orthorhombic Al2As4Ba3 [Pnma] | r²SCAN+rVV10 | incompressibility 43 GPa
hexagonal CuIn2Mg6 [P-62m] | DFT-r2SCAN | incompressibility 49 GPa
triclinic C4H14F4N2O2V [P-1] | r²SCAN+rVV10 | incompressibility 32 GPa
Sc5TiAl4 [P4/mmm] | DFT-r2SCAN | incompressibility 80 GPa
tetragonal Lu2SiZn [P4/mmm] | SevenNet-0 (machine-learned potential) | incompressibility 76 GPa
orthorhombic Ag4La3Si4 [Immm] | DFT-r2SCAN | incompressibility 87 GPa
rhombohedral H2HfTe [R3m] | SevenNet-l3i5 (machine-learned potential) | incompressibility 77 GPa
YOs2Al2B [P4/mmm] | DFT-HSE06 | incompressibility 174 GPa
tetragonal Te2Zr3 [I4/mmm] | r²SCAN+rVV10 | incompressibility 53 GPa
rhombohedral B2NiO6Sn [R-3] | r²SCAN+U+rVV10 | incompressibility 182 GPa
Rh4Zn2GaSi [P4/mmm] | DFT-r2SCAN | incompressibility 221 GPa
AuGaTeSe [Cc] | r²SCAN+rVV10 | incompressibility 32 GPa
C2CdTi3 MAX phase | DFT-r2SCAN | incompressibility 148 GPa
hexagonal MoPd5 [P-62m] | EAM (force field) | incompressibility 164 GPa
orthorhombic MnNZr3 [Cmcm] | DFT-r2SCAN | incompressibility 120 GPa
FeIrSe3 [Cmc21] | SevenNet-l3i5 (machine-learned potential) | incompressibility 127 GPa
Ca3ZnAl3Sn2 [P-62m] | PET-OMat-S (machine-learned potential) | incompressibility 47 GPa
cubic CaMn7O12 [Im-3] | r²SCAN+U | incompressibility 200 GPa [expt.: CaMn7O12 (rhombohedral quadruple perovskite, R-3): bulk modulus = 190 GPa (single crystal, 300 K, high-pressure single-crystal XRD)]
rhombohedral BiSb3Te6 [R3m] | r²SCAN+rVV10 | incompressibility 31 GPa [expt.: Bi0.5Sb1.5Te3 (alloy, R-3m): bulk modulus = 43.7 GPa (initial sample before powdering, 4 mass% excess Te, ultrasonic)]
1T-CrTe2 [P-3m1] | r²SCAN+D3 | incompressibility 40 GPa
monoclinic CrMgO4 [C2/m] | DFT-r2SCAN | incompressibility 95 GPa
monoclinic CFSr [C2/m] | DFT-PBEsol | incompressibility 56 GPa
monoclinic Cu4Pd3Pt3 [P2/m], periodic 1/1 multilayer | MACE-MPA-0 (machine-learned potential) | incompressibility 174 GPa
tetragonal Cd4SeTe4Zn [I-4m2] | PET-MAD-S 1.6+D3(BJ) (machine-learned potential) | incompressibility 43 GPa
SrCaTi2Ge2O10 [P21] | DFT-r2SCAN | incompressibility 115 GPa
C17H11NdO11 [P-1] | r²SCAN+rVV10 | incompressibility 21 GPa
rhombohedral Na3Li(SO4)2·6H2O [R3c] | PBE0 | incompressibility 31 GPa
orthorhombic Al5CeNi2 [Immm] | DFT-r2SCAN | incompressibility 101 GPa
triclinic AgF12V2 [P-1] | r²SCAN+rVV10 | incompressibility 22 GPa
trigonal BiTe [P-3m1] | r²SCAN+rVV10 | incompressibility 32 GPa
cubic CoGaSn [F-43m] | DFT-PBEsol | incompressibility 121 GPa
triclinic Bi4MgO8 [P-1] | DFT-r2SCAN | incompressibility 88 GPa